Within r²SCAN+U + SOC, n-type carriers in O1-nickel(IV) oxide (remark: The undoped crystal's own electrons and holes change the coefficient by 10 μV/K or more up to 10¹⁸ per cm³ at 900 K, and the second set's often at heavier doping and lower temperature too. Those values hang on the gap, and on giving electrons and holes the same relaxation time. HSE06 gives these bands a gap of 2.48 eV) is found to have a Seebeck coefficient at 600 K (doping 1e+18 per cm³) of -732 μV/K, a Seebeck coefficient at 600 K (doping 1e+19 per cm³) of -534 μV/K, a Seebeck coefficient at 600 K (doping 1e+20 per cm³) of -337 μV/K and a Seebeck coefficient at 600 K (doping 1e+21 per cm³) of -159 μV/K. Within DFT-r2SCAN, Gd4O4(BO3)Cl (P21/c) is found to have a hole mass (along b) of 2.6 m_e and a hole mass (at 10° from the normal to the ab plane) of 12 m_e. SrNiP2O7 (P21/c) was studied in r²SCAN+U, where its highest phonon frequency equals 1200 cm-1, its highest longitudinal phonon frequency at gamma equals 1200 cm-1, its mean phonon frequency equals 480 cm-1, its Debye temperature of the mean phonon frequency equals 920 K, its widest phonon gap equals 168 cm-1 and its zero point energy equals 89.2 meV/atom. Within HSE06 + SOC, Nb2Ru3Ge2 (R3m) is found to have a undoped Seebeck coefficient (600 K) of -224 μV/K and a undoped Seebeck coefficient (900 K) of -152 μV/K. Within DFT-r2SCAN, AgGa (Pnma) is found to have an electrons per atom (filled shells, Ag 4d) of 9.7, a band centre from the Fermi level (filled shells, Ag 4d) of -5.40 eV, an electrons per atom (filled shells, Ga 4s) of 1.3, a band centre from the Fermi level (filled shells, Ga 4s) of -6.19 eV, an electrons per atom (filled shells, Ga 4p) of 2.2 and a band centre from the Fermi level (filled shells, Ga 4p) of -3.72 eV. Within PBE0, the Al(Zr)-Ga(Zr) associate in monoclinic zirconium oxide (remark: the host may rearrange around Al_Zr–Ga_Zr(+1)) is found to have a transition level above valence band (+1/0) of 0.91 eV. K3LiPa3Se8 (R-3m) was studied in r²SCAN+rVV10, where its magnetisation equals 0.076 T. Within DFT-r2SCAN, FeMo3S4 (P-1) (at 600 K) is found to have a cubic forces at classical thermal displacements percent of harmonic of 19, a four phonon percent of heat carrying phonons scattering of 30 and a tunnelling percent of conductivity of 33. Within DFT-r2SCAN, Y2AgGe (P21/m) is found to have a formation energy of -0.66 eV per atom. V4O7F5 (P1) was studied in DFT-HSE06, where its computed band gap equals 2.44 eV. Within DFT-r2SCAN, Na2TiSi4O11·2H2O (P21/c) is found to have an energy above hull of 0.0 meV/atom, a cohesive energy of 5.47 eV/atom and a density of 2.61 g/cm³. Mg4Ni3Rh (R-3m) was studied in DFT-r2SCAN, where its resistivity times mean free path along worst axis equals 18.5 ×10⁻¹⁶ Ω m². ZrVNi (Imma) was studied in DFT-r2SCAN, where its quadrupole coupling size (V) equals 2.77 MHz, its highest NQR line (V) equals 0.533 MHz, its field gradient Vzz (Ni) equals -2.38 ×10²¹ V/m², its field gradient's asymmetry (Ni) equals 0.85, its quadrupole coupling size (Ni) equals 9.32 MHz and its highest NQR line (Ni) equals 5.19 MHz. tetragonal SnO (001) grown on cubic PbSe (100) was studied in r²SCAN+rVV10, where its work of separation equals 0.326 J/m² and its shortest distance across equals 3.50 Å. Within r²SCAN+rVV10, SbTeSe (C2/m) is found to have an elastic constant (C44) of 26.5 GPa, an elastic constant (C55) of 19.8 GPa, an elastic constant (C66) of 9.8 GPa, an elastic constant (C15) of -9.2 GPa, an elastic constant (C25) of 5.4 GPa and an elastic constant (C35) of 3.5 GPa. Within MGGAC, Ti4IrCo (P4/mmm) (+3.6% shear strain between [100] and [001]) is found to have a magnetic moment of 0.09 μB per atom. CaLaAlSiN4 (P21) was studied in an estimate of Ce³⁺'s light (PBEsol ΔSCF and a learned potential's force constants), where its estimated Stokes shift of Ce³⁺ equals 0.22 eV and its estimated width of each of Ce³⁺'s two emission bands at 300 K equals 196 meV. WRu (P63/mmc) (no spin) was studied in DFT-r2SCAN, where its volume equals 14.7 Å³ per atom. The point defect Hf(Ba) in Ba3Hf2O7 (I4/mmm) (site 4e at 0 0 0.19) was studied in r²SCAN with HSE06 band edges (remark: further charges may be stable), where its unpaired electrons (charge +2) equals 0.00, its unpaired electrons (charge +1) equals 1 and its unpaired electrons (charge 0) equals 0.00. Within r²SCAN+U, ZnMoF6 (R-3) is found to have a mean phonon frequency (Zn) of 183 cm-1, a mean phonon frequency (Mo) of 261 cm-1 and a mean phonon frequency (F) of 282 cm-1. Te vacancy in CuMgInTe3 (Cm) (site 2a at 0.5 0 0.2, in the growth that favours it most) was studied in r²SCAN+rVV10 with HSE06 band edges (remark: further charges may be stable), where its formation energy with Fermi level at valence band top (charge +2) equals 1.89 eV, its formation energy with Fermi level at valence band top (charge +1) equals 2.53 eV, its formation energy with Fermi level at valence band top (charge 0) equals 2.05 eV, its formation energy with Fermi level at valence band top (charge -1) equals 3.54 eV and its formation energy with Fermi level at valence band top (charge -2) equals 5.31 eV. Mg2SeTe (R-3m) was studied in DFT-r2SCAN, where its formation energy equals -1.19 eV per atom. La4Pd3Ga(0 1 1) surface (Pmm2) (La-terminated, with Pd, Pd, La and La beneath and, on the other side, La-terminated, with Pd and Ga beneath) was studied in DFT-r2SCAN, where its mean surface energy equals 1.13 J/m² and its mean tensile surface stress averaged over directions equals 0.3 N/m. Hf migration by the interstitial mechanism in YOF (R-3m) (rhombohedral, charge +2, unpaired electrons: 2) was studied in DFT-HSE06 (remark: If the spin changes on the way, to 0 unpaired electrons, the barrier in r2SCAN could be as low as 3.91 eV), where its migration barrier (within the (0 0 1) plane) equals 4.03 eV. La2Ru12P7 (P-6) was studied in DFT-r2SCAN, where its interband ε2 (3 eV) equals 18 and its interband ε2 (5 eV) equals 9.9. SrY3HfN5 (P21/m) was studied in DFT-r2SCAN, where its density equals 6.89 g/cm³ and its energy above competing phases equals 22 meV/atom. Rb3La(PO4)2 (P-3m1) was studied in DFT-r2SCAN, where its computed band gap equals 5.36 eV. Sr5Au4Ge(1 1 0) surface (P4/mmm) (10.6 Å film) was studied in r²SCAN+SOC, where its density of states within about 0.2 eV of the Fermi level equals 0.591 states/eV per atom. A (10-11)-oriented film of VSn (about 8 Å thick, with Ge for the outermost Sn) was studied in DFT-r2SCAN (remark: doubtful), where its computed band gap equals 0.00 eV. Within DFT-HSE06, Cs2FeCuH6 (P-3m1) is found to have a computed band gap of 2.57 eV. Ni15Zn4Sn (P4/mmm) was studied in DFT-r2SCAN, where its plasma frequency equals 3.94 eV, its rms Fermi velocity equals 3.23 ×10⁵ m/s, its resistivity times mean free path equals 12.2 ×10⁻¹⁶ Ω m², its lowest plasma frequency equals 3.27 eV, its highest plasma frequency equals 4.23 eV and its resistivity times mean free path along best axis equals 10.4 ×10⁻¹⁶ Ω m². the junction between In0.5Al0.125Ga0.375As and InP0.875As0.125, strained to InP (001) was studied in HSE06 + SOC, where its electron barrier from the first layer into the second equals 0.123 eV, its hole barrier from the first layer into the second equals 0.286 eV, its computed first layer's gap equals 0.825 eV and its computed second layer's gap equals 1.23 eV.